Q: What does r²SCAN give for a defect pair of hydrogen in an interstitial position and substitutional nitrogen in diamond cubic Si?
A: The binding energy for N_Si′ + H_i^{•} → (N_Si-H_i)^{×} (isolated defects minus complex) is 2.33 eV.

Q: What does r²SCAN + spin-orbit coupling give for rhombohedral TlBiS2 in R-3m?
A: The valence-band spin splitting is 0.00 meV, the valence-band spin-splitting constant is 0.00 eV Å, the conduction-electron spin splitting is 0.00 meV and the spin-splitting strength α in the conduction band is 0.00 eV Å.

Q: What does HSE06 give for GeZr2C2Sn in I-4m2?
A: The average DOS within approximately ±0.2 eV of the Fermi level is 0.317 states/eV per atom.

Task: estimate the HSE06 result for CaMn2O4 in Pbcm.
Answer: theoretical minimum vertical gap between the valence and conduction bands 3.76 eV

Task: estimate the r²SCAN with HSE06 band edges result for a native oxygen interstitial in monoclinic CaH2P2O7 in C2/c.
Answer: double acceptor level (2-/-) above Ev 3.08 eV and double acceptor level (2-/-) below Ec 4.62 eV

Q: What does r²SCAN + spin-orbit coupling give for p-type conduction in monoclinic Sr3P14 in P21/c?
A: The thermoelectric power (TEP) at 900 K with doping of 1e+18 per cubic centimetre is 793 μV/K, the thermoelectric power (TEP) at 900 K with doping of 1e+19 per cubic centimetre is 595 μV/K, the thermoelectric power (TEP) at 900 K with doping of 1e+20 per cubic centimetre is 397 μV/K and the thermoelectric power (TEP) at 900 K with doping of 1e+21 per cubic centimetre is 200 μV/K.

Q: What does r²SCAN give for hexagonal Sc2O2Se in P63/mmc?
A: The single-crystal elastic constant C11 is 221 GPa, the single-crystal elastic constant C12 is 99.4 GPa, the single-crystal elastic constant C13 is 89.4 GPa, the single-crystal elastic constant C33 is 249 GPa and the single-crystal elastic constant C44 is 82.1 GPa.

Q: What does AM05 give for monoclinic SrCaO4 in C2?
A: The volume per atom is 14 Å3/atom.

Q: What does PBEsol give for the (100) surface of CaPtZnAl2 in I4mm (8.2 Å film)?
A: The γ_surf is 1.3 J/m².

Task: estimate the HSE06 result for trigonal Ba2ZnO3 in P-3m1.
Answer: volume per atom 17 Å3/atom
Experimentally, Ba2ZnO3 (C2/c) has a volume of 17.36 Å³/atom (diffraction).

Task: estimate the r²SCAN+U result for MgInVO4 in P4122.
Answer: ΔHf -2.5 eV atom⁻¹

Q: What does r²SCAN+rVV10 give for amorphous C80B15Si5 at 2.049 g/cm³ (remark: a learned potential made the glass)?
A: The pressure (p) is -2.4 GPa.

Q: What does r²SCAN give for Pd2In2O7 pyrochlore?
A: The square root of the per-axis mean-square displacement (MSD) of Pd at 0 K is 0.027 Å, the square root of the per-axis mean-square displacement (MSD) of In at 0 K is 0.034 Å and the square root of the per-axis mean-square displacement (MSD) of O at 0 K is 0.051 Å.

Q: What does r²SCAN give for orthorhombic Ba2Mg3In4 in Cmce?
A: The electronic DOS at the Fermi energy is 0.52 per eV per atom.

Task: estimate the r²SCAN result for the neutral oxygen vacancy in cubic Mg6SnO8 in Fm-3m (Wyckoff 24e, x = 0.24, y = 0, z = 0, oxygen-rich growth conditions).
Answer: unrelaxed formation energy E_f 6.13 eV and change in total magnetic moment 0.0 Bohr magnetons

Q: What does HSE06 give for monoclinic Ga2S3?
A: The theoretical Eg is 2.9 eV.
As measured, it has a band gap of 2.8 eV.

Task: estimate the r²SCAN+rVV10 result for C24H40O2 in P-1.
Answer: hull distance 135 meV per atom, cohesive energy Ec 4.44 eV atom⁻¹ and calculated density 1.19 g/cm3

Q: What does r²SCANh+SOC give for rhombohedral FrBiF6 in R-3?
A: The theoretical Eg is 4.6 eV.

Task: estimate the r²SCAN result for Cu3Au2Ge in Cmmm.
Answer: N(EF) including spin-orbit coupling 0.29 per eV per atom

Q: What does HSE06 give for a phosphorus-on-sulfur substitution in 2H-MoS2 in P63/mmc (remark: shallow levels aren't counted)?
A: The only stable charge state is -1 e.

Task: estimate the PET-OMat-S (machine-learned potential) result for TiMnRhGe in F-43m.
Answer: longitudinal wave velocity of the polycrystalline aggregate 6.164 km/s, transverse sound velocity vt of the polycrystalline aggregate 3.450 km/s and Debye temperature from elastic constants 481.5 K

Task: estimate the r²SCAN+rVV10 result for monoclinic SrP3 in C2/m.
Answer: calculated density 3.39 g/cm3, formation energy with respect to competing phases -44 meV per atom and cohesive energy Ec 3.94 eV atom⁻¹

Q: What does r²SCAN give for tetragonal La5Si2B8 in P4/mbm?
A: The number of electrons in occupied 2p states per B atom is 2.3 and the occupied B 2p band centre relative to EF is -4.27 eV.

Q: What does HSE06 give for hexagonal KCaScF6 in P-6 (remark: without LO-TO splitting)?
A: The highest optical phonon frequency at Γ is 436 cm⁻¹.

Task: estimate the r²SCAN result for cubic Ca2Ni21B6 in Fm-3m.
Answer: electronic DOS at the Fermi energy 0.60 per eV per atom

Task: estimate the HSE06 result for tetragonal Ti5MnRh4 (101) in P4/mmm (5.8 Å thin film).
Answer: theoretical Eg 0.0 eV

Q: What does r²SCAN give for cubic Nb3CoAl2C in Fd-3m?
A: The net magnetization is 0.022 T and the spin polarization ratio at the Fermi level is -12 %.

Q: What does r²SCAN give for ScRu2Si in Cmcm?
A: The ΔHf is -0.7 eV atom⁻¹.

Task: estimate the r²SCAN+rVV10 and r²SCAN result for orthorhombic BaSrZnAs2 in Cmc21.
Answer: αh 0.753, Eb (hole polaron) 17 meV, hole polaron effective mass 0.37 m₀ and mean energy of the longitudinal polar phonons 22 meV

Task: estimate the LDA result for tetragonal Cs2TiIBr4Cl in I4mm.
Answer: volume per atom 31 Å3/atom

Q: What does r²SCAN+rVV10 with HSE06 band edges give for Pd(111) on SrO(001) (rock salt structure)?
A: The n-SBH is 2.97 eV.

Q: What does r²SCAN give for Th8Al4H11 in P-42m?
A: The nearest-neighbour H–H distance is 1.91 Å, the dNN(Th–H) is 2.26 Å and the dNN(Al–H) is 3.08 Å.